With DFT-r2SCAN, we obtain for CaGe3S4 (No. 63) a volumetric mass density of 3.62 g cm⁻³. Calculations on a Be(0001) [P63/mmc]/Bi2Ti4O11(201) [C2/c] stack with r2SCAN+rVV10 with HSE06 band edges (remark: this method failed a lab check: a barrier's change between two metals on one substrate) yield an Ec − EF at the interface of 0.410 eV and an EF − Ev at the interface of 3.15 eV. With r2SCAN+U, we obtain for BaYCuFeO5 (No. 99) (at 300 kelvin) a median velocity of phonons carrying heat along the worst-conducting direction of 2.1 km/s and a median phonon lifetime (heat-carrying modes, minimum-κ direction) of 16 ps. With r2SCAN+rVV10 with HSE06 band edges, we obtain for Ti on Ge's site in Ge4Se3S (P-1) (site 2i at 0.24 0.62 0.62) a full width at half maximum of the emission band at room temperature for electron capture at charge +1 of 0.26 eV. With B3LYP, we obtain for xenotime yttrium phosphate a cell volume per atom of 12 Å3/atom. When it is measured, the volume is 11.90 Å³/atom (diffraction). Calculations on Sr2Pd6Si (No. 166) with DFT-r2SCAN yield a Drude plasma energy ħΩ_p of 3.38 eV, an rms electron group velocity at EF of 6.04 ×10⁵ m/s, a resistivity–mean free path product (ρλ) of 28.0 ×10⁻¹⁶ Ω m², a smallest intraband plasma frequency of 3.32 eV, a max. plasma freq. of 3.50 eV and a product of resistivity and electron mean free path along the most favourable axis of 26.7 ×10⁻¹⁶ Ω m². With DFT-r2SCAN, we obtain for AgAu5 (No. 38) a main component Vzz of the EFG tensor at Ag of 2.31 ×10²¹ V/m² and an Ag-site field-gradient asymmetry parameter of 0.46. Calculations on BaCaP (No. 129) with PET-MAD-S 1.6 (machine-learned potential) yield an elastic tensor component C44 of 20.03 GPa, a Poisson's ratio (Voigt–Reuss–Hill average) of 0.256, an aggregate compressional wave velocity VP of 4.230 km/s, a transverse sound velocity vt of the polycrystalline aggregate of 2.422 km/s and an elastic-constant Debye temperature TD of 258.6 K. Calculations on AgAsS (No. 62) with DFT-r2SCAN yield a DOS effective mass md* of the conduction band of 0.68 m_e, an effective density of states in the conduction band at room temperature of 1.4e+19 cm^-3, an energy separation between the two lowest conduction bands of 0.09 eV, a mh of 0.27 m_e, a valence-band density-of-states effective mass of 0.41 m_e and a valence-band effective DOS at room temperature of 6.6e+18 cm^-3. Calculations on a H_i-C_O pair in m-hafnium oxide with DFT-HSE06 (remark: C_O–H_i(+5) may not be converged) yield a trap level Et − Ev (5+/3+) of 2.05 eV and a trap depth Ec − Et (5+/3+) of 3.63 eV. With r2SCAN+rVV10, we obtain for glassy Zr29Al8.7O44.9N17.4 (remark: a learned potential made the glass; this method failed its lab check; its conductivities tend to be low) a thermal conductivity at 100 K from Allen-Feldman theory of 0.466 W/m-K, a thermal conductivity at 150 K from Allen-Feldman theory of 0.668 W/m-K, a thermal conductivity at 200 K from Allen-Feldman theory of 0.816 W/m-K, a thermal conductivity at 250 K from Allen-Feldman theory of 0.921 W/m-K, a thermal conductivity at 400 K from Allen-Feldman theory of 1.09 W/m-K and a thermal conductivity at 500 K from Allen-Feldman theory of 1.14 W/m-K. Calculations on the Sc_La defect in Rb2LaOsO6 (No. 225) (site fraction 1/4) with DFT-PBEsol yield a near-Fermi-level density of states (DOS, window half-width ≈ 0.4 eV) of 0.445 states/eV per atom. With DFT-r2SCAN, we obtain for La2RhCu (P21/m) a formation enthalpy of -0.5 eV per atom. With G₀W₀@r2SCAN (with r2SCAN's spin-orbit coupling added), we obtain for ScSeS (No. 2) a minimum vertical band gap from one-shot GW with spin-orbit coupling of 1.98 eV and a calculated G₀W₀+SOC gap difference Eg(direct) − Eg(fundamental) of 0.04 eV. With DFT-r2SCAN, we obtain for Hf2Ti5In5 (No. 12) a main component Vzz of the EFG tensor at Hf of -9.66 ×10²¹ V/m², a Hf-site field-gradient asymmetry parameter of 0.12, a magnitude of the Hf quadrupole coupling constant of 787 MHz and a highest pure quadrupole resonance frequency of hafnium of 169 MHz. With DFT-r2SCAN, we obtain for LaMg11Zn (C2/m) an elastic constant C11 of 77.3 GPa, an elastic constant C12 of 22.0 GPa, an elastic constant C13 of 23.3 GPa, an elastic constant C22 of 81.5 GPa, an elastic constant C23 of 26.4 GPa and an elastic constant C33 of 79.8 GPa.